Researchers measured MoBe2 (MgZn2 type, P63/mmc, 12 atoms per cell) and found that its unit cell volume is 124.6 Å³.
Researchers measured RbCeS2 (alpha-NaFeO2 type delafossite, R-3m, hexagonal axes, 12 atoms per cell, 300 K, synchrotron x-ray and neutron powder co-refinement) and found that its unit cell volume is 358.8 Å³.
Researchers measured ErTl (CsCl type, Pm-3m, 2 atoms per cell, 298 K) and found that its unit cell volume is 51.27 Å³.
When Te2Ir (C2, 48 atoms per cell, 100 K, diffraction) is measured, the unit cell volume is 1141 Å³.
When PtSn (NiAs type (B8), P63/mmc, Z = 2, X-ray diffraction) is measured, the unit cell volume is 79.61 Å³.
Researchers measured PrNiB4 (I4/mmm, 48 atoms per cell, 298 K) and found that its unit cell volume is 511.8 Å³.
Researchers measured CsLuS2 (R-3m, hexagonal axes, Z = 3) and found that its unit cell volume is 328 Å³.
When Tb2TeO2 (I4/mmm, Z = 2, powder X-ray diffraction) is measured, the unit cell volume is 193 Å³.
Researchers measured ThB6 (CaB6 type, Pm-3m, Z = 1, 1283 K, high-temperature X-ray diffraction) and found that its unit cell volume is 70.91 Å³.
Researchers measured DyNi2Ge2 (CeAl2Ga2 type, I4/mmm, 10 atoms per cell) and found that its unit cell volume is 158.9 Å³.
Researchers measured Nd2Zr2O7 (pyrochlore, Fd-3m, 88 atoms per cell, powder XRD) and found that its unit cell volume is 1199 Å³.
When Li2MoO4 (Fd-3m, Z = 8) is measured, the unit cell volume is 599.9 Å³.
Researchers measured TbSnPd2 (Fm-3m, 16 atoms per cell, diffraction) and found that its unit cell volume is 305.6 Å³.
Researchers measured Mg2SiO4 (ringwoodite, Fd-3m, 56 atoms per cell) and found that its unit cell volume is 525.7 Å³.
Researchers measured Ga2Au7 (P-62m, 27 atoms per cell, diffraction) and found that its unit cell volume is 452.1 Å³.
Researchers measured CoAsS (F1 type (cubic), P213, Z = 4) and found that its unit cell volume is 171 Å³.